DFT results

## YMoO3 (space group Pnma)
r²SCAN+U results
remark: without LO-TO splitting
highest zone-center phonon: 676 cm⁻¹

## orthorhombic PdSe2 (space group Pbca)
PBE+D3 results
remark: without LO-TO splitting
highest zone-center phonon: 210 cm⁻¹
observed: highest zone-centre phonon 271.5 cm⁻¹ (orthorhombic puckered pentagonal layered, 300 K, Raman)

## MgAl2Si2 (space group P-3m1)
DFT-r2SCAN results
remark: without LO-TO splitting
highest zone-center phonon: 388 cm⁻¹

## Pt7Cu (space group Fm-3m)
EAM (force field) results
remark: without LO-TO splitting
highest zone-center phonon: 190 cm⁻¹

## TiPtS2Te2 (space group P3m1), with the lattice vectors of SnPtS2Te2
r²SCAN+rVV10 results
remark: doubtful: it relaxed to a cell whose proportions differ from the given one's by over 8%; without LO-TO splitting
highest zone-center phonon: 279 cm⁻¹

## Ta5Cr (space group C2/m), -1% axial strain in the [001] direction
DFT-PBEsol results
remark: without LO-TO splitting
highest zone-center phonon: 234 cm⁻¹

## SrPt2Cu3 (space group P6/mmm)
SevenNet-l3i5 (machine-learned potential) results
remark: without LO-TO splitting
highest zone-center phonon: 228 cm⁻¹

## Ga2GeSe (space group I-42d)
DFT-HSE06 results
remark: without LO-TO splitting
highest zone-center phonon: 298 cm⁻¹

## Na2TlPTe4 (space group I-42m)
DFT-PBEsol results
remark: doubtful: it relaxed to a cell whose proportions differ from the given one's by over 8%; without LO-TO splitting
highest zone-center phonon: 334 cm⁻¹

## Ca2MnInO5 (space group P21)
r²SCAN+U results
remark: without LO-TO splitting
highest zone-center phonon: 643 cm⁻¹

## Mg2SiS4 (space group Fd-3m)
DFT-PBEsol results
remark: without LO-TO splitting
highest zone-center phonon: 466 cm⁻¹

## Bi3GaO6 (space group P21/c)
DFT-r2SCAN results
remark: has imaginary modes; without LO-TO splitting
highest zone-center phonon: 557 cm⁻¹

## ordered In0.2Al0.8Sb (space group I-4)
DFT-r2SCAN results
remark: without LO-TO splitting
highest zone-center phonon: 310 cm⁻¹

## Ba2SeS6 (space group P-1)
r²SCAN+rVV10 results
remark: without LO-TO splitting
highest zone-center phonon: 477 cm⁻¹

## LuZrSbO6 (space group P312)
DFT-PBEsol results
remark: without LO-TO splitting
highest zone-center phonon: 655 cm⁻¹

## K3AuI2 (space group I4/mmm)
DFT-PBEsol results
remark: without LO-TO splitting
highest zone-center phonon: 119 cm⁻¹